First-principles data

We ran G0W0+BSE on tetragonal SiS2 (+1.6% equibiaxial strain in (001), other strain components zero) and found that its binding energy E_bind of the lowest momentum-direct exciton is 0.326 eV, its EX (lowest bright state) is 4.620 eV and its index of refraction at 589 nm (excitons included) is 2.362.
When ThCs2Br5I in I4mm, No. 107 is calculated with HSE06+BSE (remark: doubtful), the binding energy E_bind of the lowest momentum-direct exciton is 1.382 eV, the EX (lowest bright state) is 3.545 eV and the index of refraction at 589 nm (excitons included) is 1.984.
When alpha-CF4 in C2/c is calculated with HSE06+BSE, the binding energy E_bind of the lowest momentum-direct exciton is 3.407 eV, the EX (lowest bright state) is 9.573 eV and the index of refraction at 589 nm (excitons included) is 1.336.
We ran HSE06+BSE on 3R-CuLaO2 (+2% axial strain in the [11-20] direction) (remark: doubtful) and found that its binding energy E_bind of the lowest momentum-direct exciton is 0.658 eV, its EX (lowest bright state) is 3.203 eV and its index of refraction at 589 nm (excitons included) is 2.293.
We ran HSE06+BSE on H in I4/mmm, No. 139 (under an applied pressure of 1 GPa) and found that its binding energy E_bind of the lowest momentum-direct exciton is 2.902 eV, its EX (lowest bright state) is 7.819 eV and its index of refraction at 589 nm (excitons included) is 1.480. In experiments on H2 (P63/mmc) at ambient pressure, the refractive index is 1.13 (at 514 nm, 4.4 K).
We ran HSE06+BSE on CH4N2Se in Pmc21, No. 26 and found that its binding energy E_bind of the lowest momentum-direct exciton is 1.241 eV, its EX (lowest bright state) is 3.240 eV and its index of refraction at 589 nm (excitons included) is 2.023.
When beta-cristobalite-type GeO2 in I-42d, No. 122 (+3% equibiaxial strain in (001), other strain components zero) is calculated with G0W0+BSE, the binding energy E_bind of the lowest momentum-direct exciton is 1.167 eV, the EX (lowest bright state) is 5.813 eV and the index of refraction at 589 nm (excitons included) is 1.645. In the lab, unstrained GeO2 (quartz, P3121) shows a refractive index of 1.735.
When Pb3F4Br2 in P-3m1, No. 164 is calculated with HSE06+BSE, the binding energy E_bind of the lowest momentum-direct exciton is 0.685 eV, the EX (lowest bright state) is 3.869 eV and the index of refraction at 589 nm (excitons included) is 2.151.
When Zr2La2O7 pyrochlore ((001) plane strained biaxially by +2%) is calculated with HSE06+BSE (remark: doubtful), the binding energy E_bind of the lowest momentum-direct exciton is 0.441 eV and the index of refraction at 589 nm (excitons included) is 2.143.
We ran HSE06+BSE on coesite (SiO2) ((100) plane strained biaxially by +2.4%) and found that its binding energy E_bind of the lowest momentum-direct exciton is 0.987 eV and its index of refraction at 589 nm (excitons included) is 1.634. In experiments on unstrained SiO2 (moganite, C2/c), the refractive index is 1.52 (at 589 nm, mean index). In experiments on unstrained SiO2 (α-quartz, P3121), the exciton binding energy is 0.6 eV (single crystal, approximate, absorption edge minus first exciton peak).